Simulation summary

- Rb2MnF6 [P-3m1]: DFT (PBE) volume per atom 17.0 Å³/atom [measured: Rb2MnF6 (Fm-3m): volume = 16.64 Å³/atom (diffraction)]
- AgNiCo3O8 [C2/m]: r2SCAN+U volume per atom 11.6 Å³/atom